Simulation summary

| crystal | symmetry | case | method | mean atomic volume [A^3/atom] | measured |
|---|---|---|---|---|---|
| Al2ZnZr | Cmmm, #65 | - | PBEsol | 16.5 | - |
| c-boron phosphide | - | uniaxially strained by -2.4% along [001] | SCAN0 | 11.3 | unstrained BP (F-43m): volume 11.68 Å³/atom (diffraction) |
| AuHfMoZr | P4mm, #99 | - | TPSS | 18.8 | - |
| schafarzikite (FeO4Sb2) | - | - | r2SCAN+U | 16.0 | volume 15.58 Å³/atom (diffraction) |
| WMnAl | I4mm | - | HSE06 | 13.3 | - |
| Li4Np3PaTe8 | R-3m, #166 | - | r2SCAN+rVV10 | 29.4 | - |
| O5Sn2Zn | Cmcm, #63 | - | HSE06 | 13.0 | - |
| Cu3F12K2Ru | C2, #5 | - | r2SCAN | 15.4 | - |
| Ba2BiTaO6 | C2/m | - | HSE06 | 15.7 | - |
| Ba2CeLi2Se5 | C2/m, #12 | - | r2SCAN+rVV10 | 27.2 | - |
| Ag2LaY3 | P4/mmm, #123 | - | r2SCAN+SOC | 27.8 | - |
| AuClCs2 | Cmcm, #63 | (001) plane strained biaxially by +1.2% | r2SCAN | 42.7 | - |
| Au4GaSn | C2/m, #12 | - | r2SCAN | 18.9 | - |
| SrGaBS4 | P4/nbm | - | PBEsol | 22.0 | - |
| B2CoNiTaW | Pmn21, #31 | - | r2SCAN | 10.4 | - |
| CoCuMnO4 | P4122, #91 | - | r2SCAN+U | 9.8 | - |
| Li8PtO6 | R-3 | - | r2SCAN | 8.4 | - |
| Al3NiRh2 | P4/mmm, #123 | - | SevenNet-0 (machine-learned potential) | 13.1 | - |
| ClCsPaTe2 | P21/m, #11 | - | r2SCAN+rVV10 | 39.8 | - |
| AuBaGdTe3 | Cmcm, #63 | - | r2SCAN+rVV10 | 31.9 | - |
| Hf2PtS5 | P-1, #2 | - | r2SCAN+rVV10 | 21.6 | - |
| Sb2AsS2 | C2/m | +1.5% biaxial strain in the (001) plane | r2SCAN+D3(BJ) | 24.9 | unstrained Sb2AsS2 (C2/m): volume 24.04 Å³/atom (diffraction) |
| BaBr4Li2 | I-42d, #122 | - | r2SCAN+rVV10 | 29.6 | - |
| Cu3SbSe4 | I-42m, #121 | - | HISS | 22.7 | volume 22.59 Å³/atom (diffraction) |